Computed values

At the vdW-DF-cx level, a nanosheet of INTa (P3m1) (1 layer) shows an energy of cleavage of 0.5 J m⁻².
At the PET-OMAD-S (machine-learned potential) level, gamma-CMo shows a Hill shear modulus of 212.2 GPa, a VRH Young's modulus of 522.5 GPa, a second-order elastic constant C11 of 560.5 GPa, a second-order elastic constant C12 of 168.4 GPa, a second-order elastic constant C13 of 181.0 GPa and a second-order elastic constant C33 of 760.9 GPa.
According to r²SCAN, GdIn3O6 (P-3m1) has a theoretical density of 7.11 g/cc, a formation energy with respect to competing phases of 70 meV atom⁻¹ and a cohesive energy per atom of 5.08 eV/atom.
According to PBE+D3(BJ), a nanosheet of GeSSe (P3m1) (1 layer) has an energy of cleavage of 0.4 J m⁻².
At the HSE level, AgCl6Nb (R3) shows a theoretical band gap Eg of 2.6 eV.
When FeS2 (Pa-3) is measured, the thermal conductivity is 40 W/(m K) (polycrystal, 300 K). According to GGA-PBEsol, marcasite FeS2 has a lowest optical-branch frequency at the BZ center (negative for an imaginary mode) of 209.0 cm⁻¹, a Tr(κL)/3 at 300 K of 65.85 W/mK and an average lattice thermal conductivity of the isotopically pure crystal at 300 K of 71.58 W/mK.
At the r2SCAN+rVV10 level, Cl4Cs2F2Os (I4/mmm) shows a theoretical band gap Eg of 0.8 eV.
According to MACE-MPA-0 (machine-learned potential), AlTiCN (R3m) has a Hill shear modulus of 112.9 GPa, a VRH Young's modulus of 289.7 GPa, a second-order elastic constant C11 of 427.9 GPa, a second-order elastic constant C12 of 148.4 GPa, a second-order elastic constant C13 of 84.20 GPa and a second-order elastic constant C33 of 512.2 GPa.
At the HSE level, BCrF5 (C2) shows a spin-alignment-induced bandgap narrowing in HSE06 of 0.47 eV and a HSE06 band gap Eg for ferromagnetic ordering of 3.92 eV.
At the r2SCAN+rVV10 level, CaZnSb2 (I4/mmm) shows a flat-surface solar absorptance of 50 % and a localized surface plasmon resonance quality factor −ε1/ε2 at 300 nm of 0.34.
According to r²SCAN, YCo3 (R-3m) has a theoretical band gap Eg of 0.0 eV.
Measurements on FLi (Fm-3m) at ambient pressure find a volume of 8.17 Å³/atom (diffraction). At the PBE+D3(BJ) level, griceite (FLi) (at 4.5 GPa) shows an average volume per atom of 8 Å³/atom.